First-principles data

r2SCAN+rVV10 predicts that monoclinic Tl₂Y₂PaS₆ (C2/m, No. 12) has a mean atomic volume of 28.3 Å^3/atom. r2SCAN+rVV10 predicts that YTe2 (Immm) has an unscreened Drude plasma energy of 3.85 eV, an unscreened plasma energy (minimum over polarisation directions) of 0.83 eV, a position of the lowest plasmon resonance of 2.31 eV, a spectral width of the transmission window above the plasmon of 0.00 eV, a solar absorptance α_s (opaque) of 59 % and a VLT (10 nm film) of 71 %. DFT (r2SCAN) gives monoclinic NaRuO₂ (C2/m, No. 12) a nearest-neighbour Ru–O distance of 2.07 Å and a nearest-neighbour Na–O distance of 2.34 Å. DFT (r2SCAN) predicts that La3YSn2 (Ibam) has a magnetic polarization J of 0.21 T and a spin polarisation at the Fermi level of 39 %. r2SCAN+rVV10 predicts that triclinic C₁₂H₁₁Cl₂N₅O₂ (P1̄, No. 2) has an energy above the convex hull of 351 meV per atom, a cohesive energy (E_coh) of 4.82 eV per atom and a crystal density of 1.62 g/cm³. MACE-MPA-0 (machine-learned potential) predicts that rhombohedral Cd₃Al₂O₆ (R3m, No. 160) has a shear modulus (VRH average) of 19.63 GPa, an aggregate Young's modulus Y (VRH) of 55.97 GPa, an elastic stiffness constant C11 of 142.4 GPa, an elastic stiffness constant C12 of 111.3 GPa, an elastic stiffness constant C13 of 92.40 GPa and an elastic stiffness constant C33 of 288.4 GPa. DFT (r2SCAN) predicts that monoclinic Cu₃In₂(PO₄)₄ (P2₁/c, No. 14) has an avg. on-site spring constant k of Cu of 203 N/m, an avg. on-site spring constant k of In of 264 N/m, an avg. on-site spring constant k of P of 978 N/m and an avg. on-site spring constant k of O of 344 N/m. r2SCAN+rVV10 with HSE06 band edges predicts that P21/c Pb2O3(100) on Fm-3m Rb2S(110) has a valence band offset ΔE_v (positive if lower in Rb₂S) of -0.981 eV and a conduction band offset ΔE_c (positive if lower in Rb₂S) of -1.95 eV. r2SCAN+rVV10 gives monoclinic C₁₀H₁₁CoNO₈ (P2₁, No. 4) a net magnetic moment μ of 0.00 Bohr magnetons per atom. DFT (r2SCAN) predicts that NaSr3NbO6 (R-3c) has a mean atomic volume of 14.5 Å^3/atom. r2SCAN with HSE06 band edges gives cadmium on the copper site in wurtz-stannite Cu₂CdSiSe₄ (in the growth that favours it most) (remark: further charges may be stable) a ΔH_f (E_F = E_VBM + E_g/2) of 0.67 eV. DFT (r2SCAN) predicts that B1 magnesium sulphide has a slope of ω(P) for the highest-energy phonon of 8.8 cm-1/GPa, a mode Grüneisen parameter γ(ω_max) of 2.96, a minimum mode Grüneisen parameter for frequencies at or above 50 cm-1 of 2.96 and a bulk modulus of 80 GPa. Measurements on MgS (Fm-3m) find a bulk modulus of 78.9 GPa. DFT (r2SCAN) gives rock-salt calcium sulphide a mean atomic volume of 23.1 Å^3/atom. Measurements on it find a volume of 23.03 Å³/atom (diffraction). hybrid DFT (HSE06) predicts that the (100) face of tetragonal MgBeSn₂As₄ (I4̄, No. 82) (5.8 Å film) has a surface energy per unit area of 0.75 J/m2. AM05 gives orthorhombic FeRu₃Ga₁₂ (Amm2, No. 38) a calculated direct gap E_g,dir of 0.661 eV. r2SCAN+rVV10 gives a film of GaF₃(101̄4) (R3̄c) on SiO₂(100) (I4̄2d) a minimum distance across the interface d_min of 1.62 Å.